| formula | symmetry | method | remark | bulk modulus K [GPa] | experiment |
|---|---|---|---|---|---|
| rock-salt CeN | - | r2SCAN meta-GGA | - | 123 | bulk modulus 135.2 GPa (powder, angle-dispersive synchrotron XRD in diamond anvil cell) |
| Bi2SeO6 | Ccce | MACE-MPA-0 (machine-learned potential) | - | 135 | - |
| InNbS2 | P63/mmc | r2SCAN meta-GGA | - | 56 | - |
| Hf3Rh2Zn3 | P-62m | r2SCAN meta-GGA | - | 134 | - |
| V5MnSi2 | P-4m2 | r2SCAN meta-GGA | - | 177 | - |
| CeCo2Al3 | P6/mmm | r2SCAN meta-GGA | doubtful | 105 | - |
| Li4Cr3Ti3V2O16 | Cm | r2SCAN meta-GGA | - | 155 | - |
| NbPt4Zn3 | P4/mmm | r2SCAN meta-GGA | - | 206 | - |
| Ni4Rh4Ga | I4/mmm | r2SCAN meta-GGA | - | 212 | - |
| Y4NiAl12 | Im-3m | r2SCAN meta-GGA | - | 87 | - |
| Li9NS3 | Pm-3m | r2SCAN meta-GGA | - | 50 | - |
| CaMg2Zn3 | P63/mmc | r2SCAN meta-GGA | - | 47 | - |
| Pt6Mn5Ru | C2/m | MACE-MPA-0 (machine-learned potential) | not the ground state | 176 | - |
| Hf4SnC2Sb | P-6m2 | r2SCAN meta-GGA | - | 149 | - |
| CaYON | P4/mmm | r2SCAN meta-GGA | - | 143 | - |
| CaTi3O(PO4)3 | P21/m | r2SCAN+U | - | 89 | - |